Simulation summary

- beta-Sn (I4_1/amd): DFT (PBE) lowest Γ-point phonon frequency excluding acoustic modes (imaginary reported as negative) 43.08 cm^-1
- LaTaON2 (I2_12_12_1): HSE06 hybrid DFT calculated band-gap energy 1.85 eV [lab value: LaTaON2 (C2/m): band gap = 1.99 eV (powder, diffuse reflectance)]
- Li2NiOsO6 (R3): r2SCAN+rVV10 maximum local moment m_max 1.42 μ_B, magnetization 0.00 T, energy change from FM to the most stable non-FM ordering -56 meV per magnetic atom
- GeC (R-3m), +2% uniaxial strain along [1-100]: HSEsol calculated band-gap energy 1.07 eV
- Nb2Pd (Fmmm), wavelength: 633, thickness: 10: DFT (PBEsol) C* 5, solar absorptance αs (flat surface) 33 %, luminous transmittance in daylight (10 nm film) 15 %, hyperbolic bandwidth 0.00 eV, reflectance contrast between polarisations at 633 nm 6 points, average C_abs/V of a small sphere in water (λ = 400–700 nm) 11.6 μm² per μm³
- AgSbSe2 (R-3m): r2SCAN meta-GGA crystal density 6.75 g/cm³, decomposition energy (negative if stable) 31 meV per atom, atomisation energy per atom 2.83 eV atom⁻¹, density of states at the Fermi level 0.01 per eV per atom [lab value: density = 6.6 g/cm³ (rhombohedral)]
- hexagonal Na3Sb (P6_3/mmc), -0.8% (0001) biaxial strain: RPBE calculated lowest direct bandgap 0.406 eV [lab value: Na3Sb (hexagonal, P63/mmc): band gap = 1.1 eV (n-type photocathode)]
- Mn3ZnN antiperovskite(1 1 1) surface: r2SCAN meta-GGA work function 4.61 eV
- LiBiTe2 (R-3m): rev-vdW-DF2 crystal density 6.69 g/cm³, decomposition energy (negative if stable) 4 meV per atom
- Sr3MgCoO6 (Cmcm): r2SCAN+U maximum local moment m_max 2.18 μ_B, magnetization 0.00 T, energy change from FM to the most stable non-FM ordering -6 meV per magnetic atom
- CaCrN2 (R-3m): r2SCAN+rVV10 crystal density 4.62 g/cm³, decomposition energy (negative if stable) 205 meV per atom, atomisation energy per atom 4.82 eV atom⁻¹, density of states at the Fermi level 0.60 per eV per atom
- YScSCl2 (P3m1): r2SCAN+rVV10, from the optical spectrum intraband plasma energy ħω_p 2.96 eV
- Mn2F5 (C2/c): r2SCAN+rVV10 average volume per atom 13.0 Å^3/atom
- Cs2KYBr6 (Fm-3m): r2SCAN with spin-orbit coupling r²SCAN spin-splitting energy ΔE at the VBM 0.000 meV, αR (VBM, r2SCAN) 0.00 eV Å, conduction-band-edge spin splitting calculated with r²SCAN 0.000 meV, r²SCAN conduction-band-edge Rashba constant 0.00 eV Å, valley splitting energy at the top of the valence band with the r2SCAN meta-GGA 0.000 meV
- BiSI (Pnma): r2SCAN+rVV10 calculated Kane energy parameter of the lowest vertical band-to-band transition 0.63 eV, calculated energy of the absorption threshold above the fundamental gap 0.22 eV
- Y3Zr2In3 (P6_3/mcm): r2SCAN meta-GGA average volume per atom 26.5 Å^3/atom
- ordered NiP0.5As0.5(11-20) surface (P-6m2), t_film = 8.7 Å: DFT-LDA density of states N(E) averaged over approximately EF ± 0.2 eV 0.559 states/eV per atom
- SrCa2Zr2O7 (Cmc21): r2SCAN meta-GGA crystal density 4.60 g/cm³, decomposition energy (negative if stable) 26 meV per atom, atomisation energy per atom 6.61 eV atom⁻¹
- CsLiBeTe2 (Cmme): r2SCAN+rVV10 average volume per atom 29.4 Å^3/atom
- HfAu2Al (Fm-3m): DFT-LDA average volume per atom 17.1 Å^3/atom
- Mg2BiI (I-42d): HSE06 hybrid DFT calculated lowest direct bandgap 1.66 eV
- Li18Cu5Cl15 (Amm2): r2SCAN meta-GGA lowest plasma energy ħω_p over all polarisations 0.00 eV, solar absorptance αs (flat surface) 68 %, intermediate principal plasma energy normalized to the largest 0.99
- La2Pt2In (P4/mbm): r2SCAN meta-GGA vF 4.55 10⁵ m/s
- ZnTiF6 (Fm-3m): r2SCAN meta-GGA E_f -3.28 eV atom⁻¹